Formula, Space group, Method, Result, experiment
triple perovskite barium nickel niobate, -, HSE, calculated min. direct gap 4.54 eV, -
Bi₃O₂SeSCl, P4/nmm, HSE, calculated min. direct gap 1.14 eV, -
high-pressure rhombohedral Berthollet's salt, -, r²SCAN, calculated min. direct gap 5.53 eV, KClO3 (P21/m): band gap 8.0 eV (reflection and photoemission yield spectra)
lithium metagermanate (Li₂GeO₃), Cmc2₁, r2SCANh, calculated min. direct gap 5.57 eV; ρ_calc 3.55 g/cm3, "optical gap 6.0 eV, density 3.53 g/cm³ (294 K)"